DFT results

In experiments on Pb2CrO5 (C2/m), the band gap is 2.2 eV (film, spectral photoconductivity). phoenicochroite (Pb2CrO5) was studied in hybrid DFT (HSE06), where its calculated VBM–CBM gap equals 2.65 eV.
Within hybrid DFT (HSE06), orthorhombic barium zinc oxide (BaZnO2) (Cmcm, #63) is found to have an ε∞ of 3.87, a refractive index (RI) of 1.97, a birefringence δ of 0.079, a normal-incidence reflectance below the band gap of 0.106 and an electronic polarizability αe of 7.23 Å³ per formula unit.
Within r2SCAN+rVV10, tetragonal niobium chromium carbide (NbCrC2) (P4/mmm, #123) is found to have a mean atomic volume of 10.4 Å3/atom.
ZrW3O8 (P1) was studied in DFT (r2SCAN), where its E_form equals -2.20 eV per atom.